Laboratory data

## Ag2Te (P21/c, 12 atoms per cell, 295 K, diffraction)
Lab-measured results
unit cell volume: 271 Å³

## Ce2Ru4Mg17 (I-42m, Z = 2, diffraction)
Lab-measured results
unit cell volume: 982 Å³

## Cr3Ga (Pm-3n, Z = 2, diffraction)
Lab-measured results
unit cell volume: 101 Å³

## EuIn2 (P63/mmc, 6 atoms per cell, diffraction)
Lab-measured results
unit cell volume: 169 Å³

## SiU3 (SiU3 type, I4/mcm, Z = 4)
Lab-measured results
unit cell volume: 316 Å³

## V7S8 (eliopoulosite, P3221, 45 atoms per cell, single crystal, natural, about 6% Ni, Fe, Co, Mo for V, single-crystal XRD)
Lab-measured results
unit cell volume: 674 Å³

## C18H15N2 (P-1, Z = 2, 296 K, diffraction)
Lab-measured results
unit cell volume: 720 Å³

## Ga3Ni5 (Cmmm, 16 atoms per cell, diffraction)
Lab-measured results
unit cell volume: 191 Å³

## Be (β, bcc, Im-3m, 2 atoms per cell, 1518 K)
Lab-measured results
unit cell volume: 16 Å³

## LiEuGe2 (Pnma, 16 atoms per cell, 200 K, diffraction)
Lab-measured results
unit cell volume: 353 Å³

## Dy3Ga5O12 (garnet, Ia-3d, 160 atoms per cell)
Lab-measured results
unit cell volume: 1870 Å³

## BaHo2CuO5 (Pnma, 36 atoms per cell, diffraction)
Lab-measured results
unit cell volume: 492 Å³